Computed values

Task: estimate the PET-OMAD-S (machine-learned potential) result for Ag7Cd (Fmmm) (on the lattice of Ag7In).
Answer: bulk modulus 103 GPa

Q: What does r²SCAN give for La2MgNi4Ge3 (P-4m2)?
A: The bulk modulus is 108 GPa.

Task: estimate the r²SCAN result for Nb2MgB6 (P6/mmm).
Answer: bulk modulus 226 GPa

Task: estimate the r2SCAN+rVV10 result for HgAgSI (P212121).
Answer: bulk modulus 27 GPa

Task: estimate the HSE result for Nb4Mo3Ir (Pmmm).
Answer: bulk modulus 248 GPa

Q: What does r2SCAN+rVV10 give for UAgCs2Br6 (I4/m)?
A: The bulk modulus is 24 GPa.

Task: estimate the r²SCAN result for CuLaSeS (P21/c).
Answer: bulk modulus 68 GPa

Q: What does r²SCAN give for AlIr2HfLa (I-4m2)?
A: The bulk modulus is 138 GPa.

Q: What does r²SCAN give for PtLaBaSi3 (Cmme)?
A: The bulk modulus is 82 GPa.

Task: estimate the r²SCAN result for Zr2ScO3 (P-62m).
Answer: bulk modulus 199 GPa

Q: What does r²SCAN give for In2Ba6N (Fm-3m)?
A: The bulk modulus is 20 GPa.

Q: What does MACE-MPA-0 (machine-learned potential) give for Pd2InAl (P63/mmc)?
A: The bulk modulus is 106 GPa.

Q: What does r²SCAN give for SnIn2Co2Sb (R3m)?
A: The bulk modulus is 100 GPa.

Q: What does r²SCAN give for RhBaF5 (P212121)?
A: The bulk modulus is 56 GPa.

Task: estimate the r2SCAN+rVV10 result for C6H16F4N2Si (P21).
Answer: bulk modulus 15 GPa

Task: estimate the r²SCAN result for CaAg2ZnIn (Imm2).
Answer: bulk modulus 56 GPa

Task: estimate the r²SCAN result for ZrCaO3 (Pbam).
Answer: bulk modulus 163 GPa
As measured, ZrCaO3 (Pnma) has a bulk modulus of 154 GPa (high-pressure diffraction).

Q: What does r²SCAN give for Sn2ZrSc3 (P-4m2)?
A: The bulk modulus is 78 GPa.

Task: estimate the PET-MAD-S 1.6 (machine-learned potential) result for V4TaZr (F-43m) (1/1 SL).
Answer: bulk modulus 132 GPa

Q: What does r2SCAN+rVV10 give for CuGeP (Cc)?
A: The bulk modulus is 82 GPa.

Task: estimate the r²SCAN result for AlPd12La3 (P4/mmm).
Answer: bulk modulus 128 GPa

Task: estimate the GGA-PBEsol result for GaAl4Ni (P4/mmm).
Answer: bulk modulus 95 GPa

Task: estimate the r²SCAN result for PtBa (P63/mmc).
Answer: bulk modulus 54 GPa

Task: estimate the r2SCAN+U result for V2Fe3CoO10 (P1).
Answer: bulk modulus 167 GPa